DFT results

r2SCAN predicts that HfPd2Au4 (C2/m) has an avg. Bader charge (Hf) of 1.94 e, an avg. Bader charge (Pd) of -0.24 e and an avg. Bader charge (Au) of -0.37 e.
r2SCAN gives V2Rh9Pt (P4/mmm) a closest V–Rh contact distance of 2.61 Å, a shortest Rh–Rh distance of 2.65 Å and a closest Rh–Pt contact distance of 2.68 Å.
HSE06 gives interstitial hydrogen in NH4CsF2 (Pnma) a transition level ε(+1/-1) measured from the VBM of 5.50 eV and a transition level ε(+1/-1) measured down from the CBM of 2.22 eV.
r2SCAN+U and HSE06 gives Mg2VO2(BO3) (Pbam) a low-frequency dielectric constant of 9.0.
N12 predicts that CoNiCu2 (P3m1) has an electronic density of states near the Fermi level (within about 0.4 eV) of 0.901 states/eV per atom, a spin polarisation of the electronic states near the Fermi level of -56.67 % and a highest spin moment of any atom of 1.507 μB.
r2SCAN predicts that Nb4Rh4Sn3Sb (P-43m) ((111) in-plane biaxial strain of -1%) (remark: without LO-TO splitting) has an ω_max(Γ) of 229 1/cm.
r2SCAN gives FeNi4Zn3 (P4/mmm) a bulk modulus K of 165 GPa.
HSE06+D3(BJ) gives Al2SnSi3O11 (P1) a calculated energy gap of 4.20 eV.
HSE06 predicts that Ti2RuSi2 (P4/mbm) (remark: doubtful: it includes the strain energy of another functional's geometry) has a heat of formation of -0.91 eV/atom.
SCAN+rVV10 gives the (10-11) facet of Li2CaAg2As2 (R-3m) (3.7 Å slab) a WF of 3.58 eV.
r2SCAN predicts that the (001) facet of Sc2Mo4Al3C3 (Cmcm) has an O adsorption energy (r2SCAN) of -2.53 eV, a N adsorption energy (r2SCAN) of -2.37 eV and a r2SCAN adsorption energy of N relative to that of O of 0.163 eV.
r2SCAN predicts that Sc5Sn3 (P63/mcm) (remark: without LO-TO splitting) has an ω_max(Γ) of 281 1/cm.
r2SCAN gives HfTa5Mo4 (P4/mmm) a mean Hf Bader volume of 16.7 Å3, a mean Ta Bader volume of 16.9 Å3 and a mean Mo Bader volume of 17.9 Å3.
r2SCAN+rVV10 predicts that VRh (P4/mmm) has an electronic density of states near the Fermi level (within about 0.2 eV) of 1.027 states/eV per atom and an average band velocity magnitude at EF of 4.609 10⁵ m/s.
r2SCAN+U and HSE06 gives BaNiF5 (P2_12_12_1) a single-crystal elastic constant C11 of 65.9 GPa, a single-crystal elastic constant C12 of 44.2 GPa, a single-crystal elastic constant C13 of 29.5 GPa, a single-crystal elastic constant C22 of 84.4 GPa, a single-crystal elastic constant C23 of 44.0 GPa and a single-crystal elastic constant C33 of 127 GPa.
r2SCAN+rVV10 with HSE06 band edges predicts that a substitutional indium impurity at the cadmium site in MgCdZn2Se4 (I-42m) (at the allowed chemical potentials that minimize its formation energy) (remark: further charges may be stable) has a defect formation energy ΔHD,q (q = +1, EF = EV) of -1.37 eV and a defect formation energy ΔHD,q (q = -1, EF = EV) of 3.80 eV.
r2SCAN gives Ca3LaRh (C2/m) an intensity reflection coefficient at 450 nm of 41 %, an intensity reflection coefficient at 550 nm of 48 %, an intensity reflection coefficient at 633 nm of 57 % and an intensity reflection coefficient at 650 nm of 58 %.
r2SCAN gives NdP (Fm-3m) a mean atomic volume of 25.8 Å^3/atom. Experimentally, it has a volume of 25.18 Å³/atom (diffraction).
r2SCAN predicts that LiHP2O6 (C2/c) has a m*_DOS (electrons) of 0.58 m₀, an effective density of states for electrons at T = 300 K of 1.1e+19 cm⁻³, an E_CB2 − E_CB1 of 1.93 eV, a hole effective mass mp* of 6.7 m₀, a density of states effective mass of holes of 10 m₀ and a valence band effective density of states Nv at 300 K of 8.1e+20 cm⁻³.
r2SCAN predicts that KRb2VO4 (I-42m) (pressurized to 2.5 GPa) has a unit cell dimension a of 6.737 Å, a lattice constant c of 6.763 Å, a ρ of 3.516 g/cm³ and a mean nearest-neighbor separation of 2.085 Å.
r2SCAN+rVV10 gives S4Br2O15 (P1) a 3p-projected electron count per S site in the occupied bands of 1.4, a centre of gravity of the occupied S 3p states with respect to the top of the valence band of -5.92 eV, a 4p-projected electron count per Br site in the occupied bands of 3.6, a centre of gravity of the occupied Br 4p states with respect to the top of the valence band of -3.91 eV, a 2p-projected electron count per O site in the occupied bands of 4.7 and a centre of gravity of the occupied O 2p states with respect to the top of the valence band of -2.82 eV.
r2SCAN gives La3Ni6Rh2Pt (R-3m) a density of states at the Fermi level with spin-orbit coupling of 0.70 per eV per atom and a cohesive energy per atom with spin-orbit coupling (SOC) of 4.97 eV/atom.
r2SCAN gives a neutral nitrogen vacancy defect in ordered Hf0.25Zr0.75N (R-3m) (nitrogen chemical potential at its upper limit) an energy of formation of 3.52 eV.
r2SCAN predicts that a neutral cobalt vacancy defect in MgCoGe (P4/nmm) (cobalt chemical potential at its upper limit) has an energy of formation of 0.73 eV.
r2SCAN gives Ce3Co11B4 (P6/mmm) an avg. Bader charge (Ce) of 1.33 e, an avg. Bader charge (Co) of -0.19 e and an avg. Bader charge (B) of -0.48 e.
r2SCAN + spin-orbit coupling predicts that valence-band holes in MgAl2GeN4 (I-42m) has a S (600 K, doping 1e+18 cm⁻³) of 856 μV K⁻¹, a S (600 K, doping 1e+19 cm⁻³) of 658 μV K⁻¹, a S (600 K, doping 1e+20 cm⁻³) of 460 μV K⁻¹ and a S (600 K, doping 1e+21 cm⁻³) of 266 μV K⁻¹.
r2SCAN gives Y3MgAgAu2Al2 (Amm2) a Vzz at the Mg nucleus of 0.11 ×10²¹ V/m², an EFG asymmetry (Mg) of 0.72, a modulus of the magnesium nuclear quadrupole coupling e²Qq/h of 0.539 MHz, a highest NQR transition frequency for Mg of 0.149 MHz, a Vzz at the Al nucleus of -0.83 ×10²¹ V/m² and an EFG asymmetry (Al) of 0.20.
r2SCAN predicts that Y2MgZn2 (P4/mbm) has a Vzz at the Zn nucleus of -1.86 ×10²¹ V/m², an EFG asymmetry (Zn) of 0.06, a modulus of the zinc nuclear quadrupole coupling e²Qq/h of 5.50 MHz and a highest NQR transition frequency for Zn of 1.65 MHz.
r2SCAN+rVV10 predicts that LaBi2ScO6 (P4/mmm) has a ρ of 7.67 g/cm³, an E_hull (compound itself excluded from the hull) of 241 meV/atom and a cohesion energy of 5.44 eV/atom.
r2SCAN+rVV10 gives the (101) facet of NaWS3 (P-1) an E_surf of 0.34 J/m².
HSE06 + spin-orbit coupling predicts that electrons in BiTaF8 (P21/m) has a S (600 K, doping 1e+18 cm⁻³) of -724 μV K⁻¹, a S (600 K, doping 1e+19 cm⁻³) of -526 μV K⁻¹, a S (600 K, doping 1e+20 cm⁻³) of -328 μV K⁻¹ and a S (600 K, doping 1e+21 cm⁻³) of -137 μV K⁻¹.
r2SCAN gives Cu3Zn4 (P6_3/m) a heat of formation of -0.09 eV/atom.